Simulation summary

[DFT-r2SCAN] Pd3CaSi2 (space group Imma): rigidity modulus = 56.3 GPa, modulus of elasticity = 148 GPa, Poisson ratio (ν) = 0.31, crystal density = 6.87 g/cc, bulk modulus B = 128 GPa, Ranganathan–Ostoja-Starzewski anisotropy index = 0.13
[DFT-r2SCAN] RuNiZr2 (space group P4/mmm): rigidity modulus = 63.7 GPa, modulus of elasticity = 169 GPa, Poisson ratio (ν) = 0.33, crystal density = 8.41 g/cc, bulk modulus B = 162 GPa, Ranganathan–Ostoja-Starzewski anisotropy index = 0.12
[r2SCAN+rVV10] C14H10CuN6O4 (space group Cc): rigidity modulus = 5.8 GPa, modulus of elasticity = 15.8 GPa, Poisson ratio (ν) = 0.37, crystal density = 1.73 g/cc, bulk modulus B = 20.3 GPa, Ranganathan–Ostoja-Starzewski anisotropy index = 1.6
[DFT-r2SCAN] Ni2ScLaSi4 (space group Amm2): rigidity modulus = 64.1 GPa, modulus of elasticity = 164 GPa, Poisson ratio (ν) = 0.28, crystal density = 5.24 g/cc, bulk modulus B = 124 GPa, Ranganathan–Ostoja-Starzewski anisotropy index = 0.20
[DFT-r2SCAN] Zn2NiBa (space group Cmcm): rigidity modulus = 25 GPa, modulus of elasticity = 63 GPa
[DFT-r2SCAN] InZn2Zr3 (space group P4/mmm): rigidity modulus = 38.9 GPa, modulus of elasticity = 104 GPa, Poisson ratio (ν) = 0.34, crystal density = 7.36 g/cc, bulk modulus B = 106 GPa, Ranganathan–Ostoja-Starzewski anisotropy index = 3.4
[r2SCAN+U] SrFeP2O8 (space group P-1): rigidity modulus = 27.2 GPa, modulus of elasticity = 69.2 GPa, Poisson ratio (ν) = 0.27, crystal density = 3.54 g/cc, bulk modulus B = 45.6 GPa, Ranganathan–Ostoja-Starzewski anisotropy index = 1.4
[DFT-r2SCAN] PtRu2Sc3 (space group P4/mmm): rigidity modulus = 66.3 GPa, modulus of elasticity = 174 GPa, Poisson ratio (ν) = 0.31, crystal density = 8.84 g/cc, bulk modulus B = 154 GPa, Ranganathan–Ostoja-Starzewski anisotropy index = 0.20
[r2SCAN+rVV10] ZnSr2AsP (space group Cmc2_1): rigidity modulus = 30.8 GPa, modulus of elasticity = 77.0 GPa, Poisson ratio (ν) = 0.25, crystal density = 4.45 g/cc, bulk modulus B = 50.5 GPa, Ranganathan–Ostoja-Starzewski anisotropy index = 0.52
[DFT-r2SCAN] nickel monosilicide (space group Pmmn): rigidity modulus = 80.9 GPa, modulus of elasticity = 212 GPa, Poisson ratio (ν) = 0.31, crystal density = 6.37 g/cc, bulk modulus B = 176 GPa, Ranganathan–Ostoja-Starzewski anisotropy index = 5.1 [experiment: bulk modulus = 162 GPa (powder, 300 K, diamond anvil cell XRD to 44 GPa); NiSi (B31 (MnP type), Pnma): density = 5.86 g/cm³; NiSi (Pnma): Young's modulus = 132 GPa (average for polycrystalline thin film)]
[DFT-r2SCAN] rhombohedral barium cyanamide: rigidity modulus = 9.0 GPa, modulus of elasticity = 25.1 GPa, Poisson ratio (ν) = 0.39, crystal density = 3.68 g/cc, bulk modulus B = 33.1 GPa, Ranganathan–Ostoja-Starzewski anisotropy index = 4.1 [experiment: BaCN2 (orthorhombic, Pn21a or Pnma): density = 3.11 g/cm³ (single crystal, X-ray density, X-ray diffraction); BaCN2 (tetragonal, I4/mcm): bulk modulus = 69 GPa (powder, 300 K, high-pressure synchrotron X-ray diffraction in diamond anvil cell)]
[r2SCAN+rVV10] C3H3F3LiNO3S (space group P21/c): rigidity modulus = 7.1 GPa, modulus of elasticity = 18.1 GPa, Poisson ratio (ν) = 0.27, crystal density = 1.87 g/cc, bulk modulus B = 12.6 GPa, Ranganathan–Ostoja-Starzewski anisotropy index = 0.57